DFT results

formula; symmetry; case; experiment; method; atomic volume [Å³ per atom]
EuCr2As2; I4/mmm; -; -; r2SCAN meta-GGA; 20.0
FeCoPdNi; P2/m; +1% biaxial strain in the (001) plane; -; WC; 12.1
RhIn3; P42/mnm; +1.5% biaxial strain in the (110) plane; -; DFT (PBEsol); 22.1
Cs2Ag2HfSe4; C222; -; -; rev-vdW-DF2; 31.9
ScNb2Mg; P4/mmm; -; -; HSE06 hybrid DFT; 19.5
Hg3Pb4; Cm; -; -; r2SCAN meta-GGA; 28.2
Be2AlGe2N5; P21; -; -; r2SCAN meta-GGA; 9.5
ZrSi2; P6_222; -; ZrSi2 (Cmcm): volume 16.79 Å³/atom (diffraction); r2SCAN meta-GGA; 16.6